Computed values

According to HSE06 + spin-orbit coupling, holes in Ag2TiF6 in P-31m (remark: The holes are so heavy that they may hop rather than move in bands, which the calculation assumes) has a Seebeck coefficient at 600 K (doping 1e+18 per cm³) of 898 μV/K, a Seebeck coefficient at 600 K (doping 1e+19 per cm³) of 700 μV/K, a Seebeck coefficient at 600 K (doping 1e+20 per cm³) of 502 μV/K and a Seebeck coefficient at 600 K (doping 1e+21 per cm³) of 302 μV/K.
According to r2SCAN meta-GGA, tetragonal Pd5AuSb in P4/mmm has an electrons per atom (filled shells, Pd 4d) of 9.4, a band centre from the Fermi level (filled shells, Pd 4d) of -2.57 eV, an electrons per atom (filled shells, Au 5d) of 9.7, a band centre from the Fermi level (filled shells, Au 5d) of -3.96 eV, an electrons per atom (filled shells, Sb 5s) of 1.5 and a band centre from the Fermi level (filled shells, Sb 5s) of -10.33 eV.
At the r2SCAN meta-GGA level, orthorhombic V2MnB2 in Immm shows a volume of 10 Å³/atom.
According to r2SCAN+rVV10, trigonal BaAg2Se2 in P-3m1 has a field gradient Vzz (Se) of -0.66 ×10²¹ V/m² and a field gradient's asymmetry (Se) of 0.00.
At the DFT (PBEsol) level, hexagonal RbVBr3 in P6_3/mmc shows a volume of 29 Å³/atom. As measured, it has a volume of 29.85 Å³/atom (diffraction).
According to r2SCAN+D4, trigonal GST147 has a bulk modulus of 31 GPa.
According to r2SCAN+U, orthorhombic CsNiAcF6 in Imma has a field gradient Vzz (Cs) of 7.51 ×10²¹ V/m², a field gradient's asymmetry (Cs) of 0.13, a quadrupole coupling size (Cs) of 0.622 MHz, a highest NQR line (Cs) of 0.133 MHz, a field gradient Vzz (Ni) of 4.08 ×10²¹ V/m² and a field gradient's asymmetry (Ni) of 0.01.
At the DFT (PBEsol) level, ZrTi2Co6Ge3 in Immm shows a magnetic moment of 0.5 μB/atom.
According to HSE06 hybrid DFT, orthorhombic Pd3Al in Immm has a density of states within about 0.4 eV of the Fermi level of 0.292 states/eV per atom.
At the HSE06 hybrid DFT level, a vacancy on the bromine sublattice in trigonal Ba2(BO3)Br in P-3m1 shows a transition level above valence band (+1/0) of 3.26 eV, a transition level below conduction band (+1/0) of 1.63 eV, a transition level above valence band (0/-1) of 4.35 eV and a transition level below conduction band (0/-1) of 0.54 eV.
At the r2SCAN+U level, the (01-12) surface of rhombohedral manganese fluosilicate in R-3 (terminated by F over 2 F) shows a moment within spheres of topmost atoms (Mn) of 4.23 μB.
At the r2SCAN+rVV10 level, rhombohedral ordered HgTe0.8S0.2 in R3m shows a plasma frequency of 0.28 eV, a rms Fermi velocity of 2.15 ×10⁵ m/s, a lowest plasma frequency of 0.16 eV and a highest plasma frequency of 0.32 eV.